| Compound | Space group | System | Theory | Remark | Result | lab value |
|---|---|---|---|---|---|---|
| Ag3PSe4 | Pmn21 | (010) surface, outermost layer 2 Se, subsurface 2 Ag | DFT (r2SCAN) | - | occupied surface-state energy referenced to the valence band top 0.10 eV; mean tensile surface stress (τ11 + τ22)/2 0.2 N/m | - |
| AsHSrZn | P4/nmm | - | r2SCAN shifted to the HSE06 gap | - | calculated blueshift of the absorption onset from the bandgap 1.30 eV; photon energy hν at the 10 per micron onset of direct absorption 3.10 eV; direct-transition absorption coefficient α(589 nm) 0.12 per μm; ideal solar cell efficiency for a 0.5 μm thick absorber with direct absorption only 7.1 % | - |
| Si12.6Al12.2Ti7.7P2.4O65 glass | - | - | r2SCAN+rVV10 | a learned potential made the glass | mass density 2.79 g cm⁻³ | - |
| Ag2ScGaSe4 | I-4 | - | hybrid DFT (HSE06) | - | calculated Eg (direct) 2.52 eV; calculated band-gap energy (incl. SOC) 2.44 eV | - |
| AlBr4Cu | I-4 | - | RPA@r2SCAN | - | ΔEf -1.17 eV per atom | - |
| CuO | P42/mmc | ε_[001] = -2.4%, uniaxial | DFT-LDA | - | DOS within ~0.2 eV of EF 0.531 states/eV per atom; mean magnitude of the group velocity on the Fermi surface 3.150 10⁵ m/s; strain energy Es 4.682 meV per atom; tension-positive uniaxial stress -5.983 GPa | - |
| Ca2P2Se6 | P21/c | face: (1 0 0) | a search for surface states (r2SCAN+rVV10) | - | calculated total extent of surface states into the band gap 0.12 eV; calculated extent of occupied surface states into the band gap 0.10 eV; calculated energy depth to which empty surface states extend into the bandgap 0.02 eV | - |
| NiSnTm | Pnma | - | DFT (r2SCAN) | - | B0 103 GPa | - |
| CaCo3P2 | C2/m | - | DFT (r2SCAN) | - | net spin moment 0.04 μB/atom | - |
| L12 Pd3Pu | - | - | vdW-DF-cx | - | calculated electronic band gap 0.00 eV | band gap = 0 eV (a metal, no gap) |
| HfP2 | Pnma | free holes | r2SCAN with spin–orbit coupling | The undoped crystal's own electrons and holes change the coefficient by 10 μV/K or more up to 10²¹ per cm³ at 300 K, up to 10²¹ at 600 K and up to 10²¹ at 900 K, and the second set's often at heavier doping and lower temperature too. Those values, of which some even have their sign reversed, hang on the overlap, and on giving electrons and holes the same relaxation time. r2SCAN can close a real gap. HSE06 gives these bands no gap | (PF/τ)_max (300 K) 0.011 ×10¹⁰ W/(m K² s); (PF/τ)_max (600 K) 0.19 ×10¹⁰ W/(m K² s); (PF/τ)_max (900 K) 0.56 ×10¹⁰ W/(m K² s) | - |
| Al2S4Zn | I-4 | - | DFT (r2SCAN) | - | C11 74.8 GPa; C12 36.0 GPa; C13 41.1 GPa; C33 81.2 GPa; C44 45.2 GPa; C66 43.9 GPa | - |
| Au6Ba12N | R-3 | - | DFT (r2SCAN) | - | intraband plasma frequency 1.36 eV; root-mean-square Fermi velocity 2.10 ×10⁵ m/s; ρ0λ product 59.5 ×10⁻¹⁶ Ω m²; lowest free-carrier plasma energy 1.26 eV; largest principal plasma frequency 1.55 eV; resistivity × MFP along the best axis 48.2 ×10⁻¹⁶ Ω m² | - |
| Ga5InSe3Te3 | Cm | under biaxial strain of +0.5% in the (001) plane | rev-vdW-DF2 | - | V/N 29.0 Å^3/atom | - |
| Cl8LaPb2Rb | Pmmm | - | r2SCAN+rVV10 shifted to the HSE06 gap | - | refractive index along the a axis at 589 nm 1.98; refractive index for 589 nm light polarised parallel to the b-axis 1.99; refractive index along the c axis at 589 nm 1.99 | - |
| film of V3Sb(100) (Pm-3n) on K2PtS2(001) (Immm) | - | - | r2SCAN+rVV10 | this method failed a lab check: work of separation | work of separation per unit area 0.889 J/m2 | - |
| Mg3ZnS2Te2 | Pmm2 | - | DFT (r2SCAN) | - | electron effective mass 0.23 m0 | - |
| CrFr4Te4 | I-42m | - | r2SCAN+rVV10 | - | mean combined spin moment of each Cr atom and the polarization it induces 2 μ_B | - |
| C15H15O2RuS | P-1 | - | r2SCAN+rVV10 | - | ΔE_hull 181 meV per atom; cohesive energy (E_coh) 5.03 eV per atom; ρ 1.80 g cm⁻³ | - |
| Ta2Si | I4/mcm | +3% biaxial strain in the (001) plane, other dimensions held | hybrid DFT (HSE06) | - | calculated electronic band gap 0.00 eV | unstrained Ta2Si (I4/mcm): band gap = 0 eV (metallic, no gap) |
| AgGaHg2S4 | I-42m | H_{i}, optimal growth conditions for forming the defect | r2SCAN with HSE06 band edges | - | formation energy with the Fermi level at midgap 0.64 eV | - |
| BaAu2O4 | I41/a | F on O's site, in equilibrium with the phases into which the crystal would decompose | r2SCAN with HSE06 band edges | further charges may be stable | formation energy with the Fermi level at midgap 2.22 eV | - |
| Pnma Ni2Si(001) on Pm-3m Ti3AlC(110) | - | - | r2SCAN+rVV10 | - | work of separation per unit area 4.82 J/m2; shortest nearest-neighbour distance across the interface 2.14 Å; contact potential 1.19 eV | - |
| M-YTaO4 | C2/c | electrons | HSE06 with spin–orbit coupling | - | 300 K Seebeck coefficient when doped to 1e+18 carriers per cubic centimeter -629 μV K⁻¹; 300 K Seebeck coefficient when doped to 1e+19 carriers per cubic centimeter -432 μV K⁻¹; 300 K Seebeck coefficient when doped to 1e+20 carriers per cubic centimeter -243 μV K⁻¹; 300 K Seebeck coefficient when doped to 1e+21 carriers per cubic centimeter -86 μV K⁻¹ | - |